Calculated properties

At the DD-RSH-CAM level, the point defect P<sub>Si</sub> in Bi<sub>2</sub>Si<sub>3</sub>O<sub>9</sub> (P6<sub>3</sub>/m, #176) shows a transition level above valence band (+1/0) of 5.42 eV, a transition level below conduction band (+1/0) of 1.22 eV, a transition level above valence band (0/-1) of 5.82 eV and a transition level below conduction band (0/-1) of 0.81 eV.
According to HSE, Mn 2p3/2 core electrons in γ-manganese monoselenide has a binding energy from the valence band top of 637.88 eV.
At the HSE level, PbCuNiF6 (P-31c) shows a computed band gap of 4.0 eV.
At the r²SCAN level, BaNi<sub>2</sub>Ga (R-3m, #166) shows an electron phonon coupling lambda of 0.26, a three lowest branches share of lambda of 31 %, a superconducting temperature of 0.00 K, a superconducting temperature anisotropic of 0.00 K, a Sommerfeld coefficient with phonon enhancement of 5.0 mJ/(K² mol of formula units) and a states of both spins at Fermi level of 0.42 per eV per atom.
At the r²SCAN+rVV10 with HSE06 band edges level, the point defect La<sub>Sb</sub> in LaSbS<sub>2</sub>Br<sub>2</sub> (P2<sub>1</sub>/c, #14) (site 4e at 0.23 0.05 0.96, in the growth that favours it most) (remark: further charges may be stable) shows a formation energy with Fermi level in mid gap of 0.34 eV.
According to r²SCAN, BiGaRuO<sub>6</sub> (P4<sub>2</sub>nm, #102) (at 600 K) has a cubic forces at classical thermal displacements percent of harmonic of 19, a four phonon percent of heat carrying phonons scattering of 8 and a tunnelling percent of conductivity of 11.
According to r²SCAN, Ca<sub>2</sub>Zn<sub>4</sub>InGa<sub>3</sub> (P-4m2, #115) has an interband ε2 (3 eV) of 19 and an interband ε2 (5 eV) of 5.1.
According to r²SCAN, the point defect V<sub>O</sub><sup>0</sup> in SrB<sub>4</sub>O<sub>7</sub> (strontium tetraborate) (Pmn2<sub>1</sub>, #31) (O-rich) has a formation energy of 6.3 eV.
At the r²SCAN level, Zr<sub>2</sub>NbRu<sub>5</sub>Si<sub>2</sub> (P4/mbm, #127) shows an electrons per atom (filled shells, Zr 4d) of 2.8, a band centre from the Fermi level (filled shells, Zr 4d) of -2.94 eV, an electrons per atom (filled shells, Nb 4d) of 3.9, a band centre from the Fermi level (filled shells, Nb 4d) of -3.27 eV, an electrons per atom (filled shells, Ru 4d) of 7.4 and a band centre from the Fermi level (filled shells, Ru 4d) of -3.12 eV.
At the r²SCAN+rVV10 level, antimony-121 Mössbauer spectra of Ra<sub>4</sub>SbBr<sub>4</sub> (C2/m, #12) shows an isomer shift against InSb (Sb) of 1.01 mm/s, a quadrupole coupling (Sb) of 1.62 mm/s, a field gradient Vzz (Sb) of 3.68 ×10²¹ V/m² and a field gradient's asymmetry (Sb) of 0.98.
According to r²SCAN, BiTeO<sub>4</sub> (Cc, #9) (remark: signs depend on the cell's orientation) has a piezoelectric stress coefficient (e11) of 0.83 C/m², a piezoelectric stress coefficient (e12) of -0.02 C/m², a piezoelectric stress coefficient (e13) of -3.71 C/m², a piezoelectric stress coefficient (e15) of -0.88 C/m², a piezoelectric stress coefficient (e24) of 0.49 C/m² and a piezoelectric stress coefficient (e26) of 0.06 C/m².
At the r²SCAN level, TiRh<sub>2</sub>Cu (Pmmn, #59) shows a highest NQR line (Cu) of 0.255 MHz.
At the r²SCAN level, La2PtCuSi4 (Amm2) shows a mean Bader charge (La) of 1.52 e, a mean Bader charge (Pt) of -1.93 e, a mean Bader charge (Cu) of -0.49 e and a mean Bader charge (Si) of -0.16 e.
At the r²SCAN level, Ag<sub>6</sub>OF<sub>4</sub> (Cc, #9) shows a mean Bader charge (Ag) of 0.65 e, a mean Bader charge (O) of -0.94 e and a mean Bader charge (F) of -0.73 e.
At the r²SCAN level, Cs<sub>2</sub>LiF<sub>3</sub> (C2/m, #12) shows a nearest neighbours (Li–F) of 1.86 Å and a nearest neighbours (Cs–F) of 2.93 Å.
According to r²SCAN+rVV10, Cu(HSeO<sub>3</sub>)<sub>2</sub>·2H<sub>2</sub>O (P2<sub>1</sub>/c, #14) has an elastic constant (C44) of 19.1 GPa, an elastic constant (C55) of 18.8 GPa, an elastic constant (C66) of 23.2 GPa, an elastic constant (C15) of -1.0 GPa, an elastic constant (C25) of 1.2 GPa and an elastic constant (C35) of 1.3 GPa.
According to r²SCAN, Ca<sub>2</sub>Ir<sub>5</sub>B<sub>4</sub> (Fmmm, #69) has a states at the Fermi level of 0.36 per eV per atom.
Measurements on AgAlTe2 (I-42d) find a volume of 29.31 Å³/atom (diffraction). At the r²SCAN+rVV10 level, chalcopyrite silver aluminum ditelluride shows a volume of 30 Å³/atom.
At the r²SCAN level, Y<sub>3</sub>Au<sub>2</sub>Ga<sub>7</sub> (Cmmm, #65) shows a formation energy of -0.6 eV/atom.
At the r²SCAN level, MnFeN<sub>2</sub> (P-4m2, #115) shows a net magnetic moment of 0.2 μB/atom.
At the r²SCAN level, Sc<sub>3</sub>CrS<sub>6</sub> (R-3, #148) shows an energy above hull of 54 meV/atom, a cohesive energy of 5.19 eV/atom and a density of 3.12 g/cm³.
At the r²SCAN level, DyTm<sub>2</sub>N<sub>3</sub> (P-3m1, #164) shows a mean electron effective mass of 0.20 m_e.
According to HSE, amorphous SiON (35 at.% Si, 55.3 at.% O and 9.8 at.% N) (remark: a learned potential made the glass) has a computed gap with tail states of 5.16 eV.
At the r²SCAN level, MnIr<sub>5</sub> (P2/m, #10) shows a states at Fermi level with spin-orbit coupling of 0.75 per eV per atom and a cohesive energy with spin-orbit coupling of 6.03 eV/atom.
According to r²SCAN, ZrMo<sub>2</sub>O<sub>5</sub> (P-1, #2) has a formation energy of -2.5 eV/atom.
According to r²SCAN, Mg2Rh12P7 (P-6) has an electrons per atom (filled shells, Rh 4d) of 8.2, a band centre from the Fermi level (filled shells, Rh 4d) of -3.29 eV, an electrons per atom (filled shells, P 3p) of 3.5 and a band centre from the Fermi level (filled shells, P 3p) of -5.66 eV.
At the HSE level, I-42d CdSiAs<sub>2</sub>(110) on an I-42d AgInS<sub>2</sub>(110) substrate, coincidence cell 3 (remark: this method missed its lab check) shows a valence offset (film less substrate) of 0.59 eV and a conduction offset (film less substrate) of 0.59 eV.
According to r²SCAN+rVV10, BaAg<sub>2</sub>SnSe<sub>2</sub>S<sub>2</sub> (C2, #5) has a mean electron effective mass of 0.29 m_e.
At the r²SCAN level, Be<sub>2</sub>V<sub>2</sub>O<sub>7</sub> (C2/c, #15) shows an energy above hull of 39 meV/atom, a cohesive energy of 5.97 eV/atom and a density of 3.04 g/cm³.
According to r²SCAN, Ra2HoBiO6 (Fm-3m) (elements: metals) has an energy of the cheapest swap of two unlike atoms of 1.86 eV.
According to r²SCAN, Ca<sub>2</sub>Ga<sub>2</sub>O<sub>5</sub> (Ima2, #46) has a largest coupling of a longitudinal thickness vibration of 2.2 %, a largest longitudinal piezoelectric strain coefficient of 6.1 pC/N, a largest longitudinal piezoelectric stress coefficient of 0.92 C/m², a largest transverse coefficient e31,f of a clamped film of 1.04 C/m², a largest longitudinal piezoelectric voltage coefficient of 38.2 mV m/N and a largest harvesting figure e31,f²/ε of 7.0 GPa.
According to r²SCAN with spin–orbit coupling, holes in the valence band of BiSbTe<sub>2</sub>S (R3m, #160) (remark: The undoped crystal's own electrons and holes change the coefficient by 10 μV/K or more up to 10¹⁸ per cm³ at 300 K, up to 10¹⁹ at 600 K and up to 10²⁰ at 900 K, and the second set's often at heavier doping and lower temperature too. Those values hang on the gap, and on giving electrons and holes the same relaxation time. r2SCAN usually makes a gap too narrow. HSE06 gives these bands a gap of 0.05 eV) has a highest power factor over relaxation time (600 K) of 49 ×10¹⁰ W/(m K² s) and a highest power factor over relaxation time (900 K) of 83 ×10¹⁰ W/(m K² s).